At the r²SCAN+rVV10 level, C13H11Cl3O2S4Zn (P-1) shows a volume per atom of 13.2 Å³ per atom.
At the r²SCAN+rVV10 level, Sn2In2KBr7 (Imm2) shows a distance to the convex hull of 89 meV/atom, a cohesive energy Ec of 2.89 eV atom⁻¹, a mass density of 4.03 g/cc and an E_form (SOC) of -0.919 eV atom⁻¹.
At the HSE06 level, Ba5In4Te4S7 (Imm2) shows a theoretical Eg (direct) of 2.05 eV. As measured, Ba5In4Te4S7 (Imm2) has a band gap of 2.13 eV (optical absorption edge).
At the r2SCAN level, Mo2CaGe2C (P4/mmm) shows a volume per atom of 16.6 Å³ per atom.
At the r²SCAN+U and HSE06 level, CoSrAsO6 (P312) (remark: signs depend on the cell's orientation) shows a piezoelectric charge coefficient d14 of -0.3 pC/N and a piezoelectric charge coefficient d22 of -0.6 pC/N.
According to r2SCAN, BiRh2BaSb (P21/m) has an interband imaginary permittivity ε″ at 0.5 eV of 63, an interband imaginary permittivity ε″ at 0.75 eV of 48, an interband imaginary permittivity ε″ at 1 eV of 29, an interband imaginary permittivity ε″ at 1.25 eV of 27, an interband imaginary permittivity ε″ at 1.5 eV of 17 and an interband imaginary permittivity ε″ at 2 eV of 12.
According to r2SCAN, TcPaO5 (C2/c) has an O 2p PDOS per atom integrated over occupied states of 4.7 and an occupied O 2p band centre relative to EF of -3.76 eV.
According to r2SCAN, Au2Ni3La (P6/mmm) has an absolute value of the nuclear quadrupole coupling constant of nickel of 10.1 MHz and a highest NQR transition frequency for Ni of 5.33 MHz.
At the HSE06 level, Tl2ZrB2O6 (R-3m) shows a theoretical Eg (direct) of 4.78 eV, a theoretical E_gap with SO coupling of 4.52 eV and a theoretical minimum direct band gap with spin-orbit coupling of 4.61 eV.
According to r2SCAN, Fe2Pd3Pt (Cmmm) has a real permittivity ε′ at 633 nm of -7.0 and an imaginary part of the relative permittivity at 633 nm of 26.
According to r2SCAN, Ba2SrCaAu (P4/mmm) has a free-carrier plasma energy without interband screening of 2.57 eV, a lowest of the three principal unscreened plasma energies of 2.47 eV, a lowest plasmon energy of 3.75 eV, a width of the transparent region above the plasmon frequency of 0.11 eV, a plasmonic FOM (−Re ε/Im ε) at 633 nm of 1.9 and a solar absorptance αs (opaque) of 34 %.
At the r2SCAN level, Pd9TiLa2 (P4/mmm) shows a free-carrier plasma energy without interband screening of 3.59 eV, a lowest plasmon energy of 10.01 eV, a solar absorptance αs (opaque) of 49 %, a T_vis of a 10 nm film of 19 %, a width of the hyperbolic frequency range of 0.00 eV and an absorptive part ε2 of the interband dielectric function averaged from 800 to 2500 nm of 15.
According to vdW-DF3-opt1, Ti3InN (Pm-3m) (-1% biaxial strain in the (001) plane) has a softest optical mode frequency at q = 0 (negative if unstable) of 164.8 cm⁻¹.
At the r2SCAN level, AuKH (C2/m) shows a Bader volume averaged over K sites of 22.2 Å^3, a Bader volume averaged over Au sites of 37.5 Å^3 and a Bader volume averaged over H sites of 11.5 Å^3.
At the r²SCAN+U+rVV10 level, MgMn5Br12 (C2/m) shows a conduction-band effective mass along b of 1.0 m_e and a me*[100] of 1.1 m_e.
According to r2SCAN, ZnKSb (P63/mmc) has a theoretical band-gap energy of 1.02 eV.